Calculations on Sc4NiIr2Zn (space group R-3m) with r²SCAN yield a bare intraband plasma frequency ħω_p of 4.45 eV, an unscreened plasma energy (minimum over polarisation directions) of 4.17 eV, a ħω of the lowest plasmon of 13.83 eV, a plasmonic quality factor −ε1/ε2 at 633 nm of 0.17, a solar absorptance of an opaque sample of 44 % and a luminous transmittance T_lum for a 10 nm thin film of 45 %.
With r²SCAN, we obtain for F6LiNaZn2 (space group No. 15) a Zn 3d electron count per atom (filled states) of 9.9, a mean energy of the filled zinc 3d states measured from the valence band edge of -2.84 eV, a F 2p electron count per atom (filled states) of 5.8 and a mean energy of the filled fluorine 2p states measured from the valence band edge of -2.06 eV.
With r²SCAN, we obtain for Mn18Al27Si8 (space group P4mm) (no spin) a ΔEf of -0.12 eV/atom.
Calculations on BaLa3Mn4O12 (space group No. 229) with r2SCAN+U yield a volume per atom of 11.9 Å3/atom.
Calculations on amorphous Ta0.54Mg0.37Hf0.09O1.9 with r2SCAN+rVV10 (remark: a learned potential made the glass) yield a minimum thermal conductivity at 300 K (Cahill-Pohl model) of 0.89 W/(m·K), a high-T Cahill-Watson-Pohl minimum thermal conductivity of 0.97 W/(m·K), a longitudinal sound speed cL of 4.52 km/s and a transverse sound velocity of 2.46 km/s.
Calculations on copper-site sodium (Na_Cu) in rhombohedral CuLaO3 (1 in every 8 substituted) with r2SCAN+SOC (remark: doubtful: it includes the strain energy of another functional's geometry) yield a substitution energy E_sub of -0.01 eV.
With r²SCAN, we obtain for LaMg2Pd (space group Cmcm) a mean vibrational wavenumber of the La sublattice of 83 1/cm, a mean vibrational wavenumber of the Mg sublattice of 207 1/cm and a mean vibrational wavenumber of the Pd sublattice of 89 1/cm.
With HSE06+SOC, we obtain for BiO3Sr (space group No. 167) a σaa/τ at zero doping and T = 300 K of 260 ×10¹⁸ per Ω m s, a σaa/τ at zero doping and T = 600 K of 260 ×10¹⁸ per Ω m s, a σaa/τ at zero doping and T = 900 K of 260 ×10¹⁸ per Ω m s, an undoped conductivity σ along lattice vector c divided by scattering time τ at 300 K of 240 ×10¹⁸ per Ω m s, an undoped conductivity σ along lattice vector c divided by scattering time τ at 600 K of 240 ×10¹⁸ per Ω m s and an undoped conductivity σ along lattice vector c divided by scattering time τ at 900 K of 240 ×10¹⁸ per Ω m s.
With r2SCAN+U+rVV10, we obtain for Cl6Fe2Tl (space group No. 5) a Néel temperature TN of 28 K, a MFA critical temperature Tc of 73 K, a Curie-Weiss temperature θCW of -72 K, a spin-wave bandwidth of 8.8 meV, a maximum magnon velocity of 3.5 km/s and a minimum spin-wave velocity of 1.4 km/s.
With r²SCAN, we obtain for GaHf5Ru6 (space group No. 71) a calculated VBM–CBM gap of 0.00 eV.
Calculations on SnSrTe2 (space group No. 123) with r2SCAN+rVV10 yield a Sn 5s electron count per atom (filled states) of 1.9, a mean energy of the filled tin 5s states measured from the valence band edge of -6.30 eV, a Sn 5p electron count per atom (filled states) of 1.9, a Te 5s electron count per atom (filled states) of 1.8, a mean energy of the filled tellurium 5s states measured from the valence band edge of -10.95 eV and a Te 5p electron count per atom (filled states) of 4.9.
With r²SCAN, we obtain for GaN2Ti (space group No. 194) a density ρ of 4.92 g/cm³, an energy above the convex hull of competing phases of 233 meV/atom and a cohesive energy of 5.34 eV/atom.
Calculations on BS3Tl3 (space group No. 11) with r²SCAN yield an energy above the convex hull of 0.0 meV/atom, a cohesive energy of 3.56 eV/atom, a density ρ of 6.57 g/cm³ and a ΔHf (incl. SOC) of -0.462 eV/atom.
Calculations on silicon-site aluminum (Al_Si) in niocalite Ca7FNbO17Si4 (on the 2a site, fractional coordinates 0.03, 0.43, 0.45) with r2SCAN with HSE06 band edges yield a number of singly occupied orbitals in the 0 charge state of 1 and a number of singly occupied orbitals in the -1 charge state of 0.00.
Calculations on GeRu2Si (space group No. 164) with PBEsol yield a ΔEf of -0.49 eV/atom.
With r²SCAN, we obtain for Co2Ga4NiY (space group No. 166) a net spin moment of 0.00 μ_B/atom.
With r²SCAN, we obtain for FMoO4Sm (space group No. 14) (T/K = 300) a third- to second-order force ratio F3/F2 in percent at classical thermal displacements of 14, a percentage contribution of four-phonon processes to the scattering of heat-carrying phonons of 22 and an off-diagonal contribution to lattice thermal conductivity in percent of 17.
When CaO6Sr2W (P21/c) is measured, the band gap is 3.6 eV (powder, diffuse reflectance). With HISS, we obtain for monoclinic CaO6Sr2W (based on the r2SCAN crystal structure) a calculated VBM–CBM gap of 5.37 eV.
Calculations on a neutral oxygen vacancy (V_O) (next to 1 Os) in double perovskite Ca2InO6Os (40-atom simulation cell) with CAM-B3LYP (remark: not the ground state) yield a calculated largest energy gap near the Fermi level of 4.569 eV, a calculated energy gap between occupied and unoccupied states of 4.569 eV, a total magnetization of the cell of 12 Bohr magnetons and a maximum local spin moment of 1.726 Bohr magnetons.
Calculations on Al3MnNb2 (space group No. 194) with r²SCAN yield a net spin moment of 0.00 μ_B/atom.
Calculations on AtHRa (space group No. 129) with r2SCAN+rVV10 yield an electric field gradient (EFG) Vzz at astatine nuclei of 4.33 ×10²¹ V/m² and an asymmetry parameter of the electric field gradient at At of 0.00.
As measured, BiCu3S3 (P212121) has a band gap of 1.2 eV (indirect, approximate, optical absorption). Calculations on BiCu3S3 (space group No. 19) with rVV10 yield a calculated VBM–CBM gap of 0.67 eV.
Calculations on PbPtCl6 (space group R-3m) with r2SCAN+rVV10 yield an energy above the convex hull of 70 meV/atom, a cohesive energy of 3.07 eV/atom, a density ρ of 4.81 g/cm³ and a ΔHf (incl. SOC) of -0.900 eV/atom.
With r2SCAN+rVV10, we obtain for the (11-1) surface of Ag2Ga2Te3S (space group C2) (ending in S over Ga, from the bulk band edges) a surface IP of 5.39 eV.
With r2SCAN+rVV10, we obtain for CdHg2Rb2Se4 (space group No. 12) an electric field gradient (EFG) Vzz at rubidium nuclei of 1.69 ×10²¹ V/m², an asymmetry parameter of the electric field gradient at Rb of 0.50, a magnitude of the Rb quadrupole coupling constant of 5.46 MHz, a highest Rb NQR frequency of 2.84 MHz, an electric field gradient (EFG) Vzz at cadmium nuclei of 19.5 ×10²¹ V/m² and an asymmetry parameter of the electric field gradient at Cd of 0.12.
Calculations on Cd2Cu3Ni3 (space group No. 47) (with the lattice vectors of Pt3Ni3Cd2) with r²SCAN yield a K0 of 77 GPa.
With r2SCAN with HSE06 band edges, we obtain for oxygen-site fluorine (F_O) in AlB6O18Sr6Y (space group No. 148) (frac. coords [0.01, 0.26, 0.2], Wyckoff symbol 18f) (remark: further charges may be stable) a trap level Et − Ev (+1/−1) of 5.18 eV and a trap depth Ec − Et (+1/−1) of 1.64 eV.
Calculations on KNO (space group C2/m) with r²SCAN yield a magnitude of the N quadrupole coupling constant of 4.11 MHz, a highest N NQR frequency of 3.61 MHz, an electric field gradient (EFG) Vzz at oxygen nuclei of 22.2 ×10²¹ V/m², an asymmetry parameter of the electric field gradient at O of 0.39, a magnitude of the O quadrupole coupling constant of 13.7 MHz and a highest O NQR frequency of 4.00 MHz.
Calculations on PtTiZn (space group No. 99) with HSE06 yield a N(E) within ~0.2 eV of EF of 0.585 states/eV per atom.
With an optimally tuned hybrid with spin-orbit coupling, we obtain for O12Si3W2 (space group No. 1) a calculated VBM–CBM gap of 4.07 eV.
Calculations on HoCr2Al20 (space group Fd-3m) with r²SCAN yield a DOS at EF of 0.42 per eV per atom.
With r²SCAN, we obtain for kesterite-type copper zinc germanium sulfide a maximum polar-mode LO frequency ωLO of 387 1/cm.